Crystal, Symmetry, System, expt., Functional, Remark, Result
MnSb2, I4/mcm, -, "MnSb2 (Pnnm): ordered moment = 2.7 μB (for Mn, 4 K, powder neutron diffraction)", r²SCAN, -, DOS within ~0.2 eV of EF 0.470 states/eV per atom; largest on-site spin moment 3.876 Bohr magnetons
ScAgS2, Pnma, -, -, r²SCAN, -, magnetic moment 0.0 μB per atom
LaRu2As2, I4/mmm, dilute Si solute, -, r²SCAN, it replaces As, enthalpy of solution at saturation 0.23 eV; solute-induced volume change -2.8 Å³ per solute atom
K4Tl3Br8, C2/m, -, -, HSE06, -, calculated electronic band gap 0.0 eV
film of a-Ta0.6Si0.4O2.3 on Si3Ge, -, -, -, dielectric-dependent PBE0, a learned potential made the glass; this method failed its lab check, calculated Eg of the dielectric 6.380 eV
Sn4In2NiSr2, I4/mmm, -, -, r²SCAN, -, mean atoms-in-molecules (AIM) basin volume for Sr 19.7 Å^3; mean atoms-in-molecules (AIM) basin volume for Ni 16.2 Å^3; mean atoms-in-molecules (AIM) basin volume for In 27.1 Å^3; mean atoms-in-molecules (AIM) basin volume for Sn 31.3 Å^3
RhCaAs2, Cmcm, -, -, r²SCAN, -, mean atoms-in-molecules (AIM) basin volume for Ca 14.0 Å^3; mean atoms-in-molecules (AIM) basin volume for Rh 19.8 Å^3; mean atoms-in-molecules (AIM) basin volume for As 23.2 Å^3
Re(0001) (P63/mmc) grown on Pd7Se2(100) (P21/c), -, -, -, r2SCAN+rVV10, -, ideal work of separation (W_sep) 3.36 J/m²; shortest nearest-neighbor distance across the interface 2.61 Å; V_CPD 0.06 eV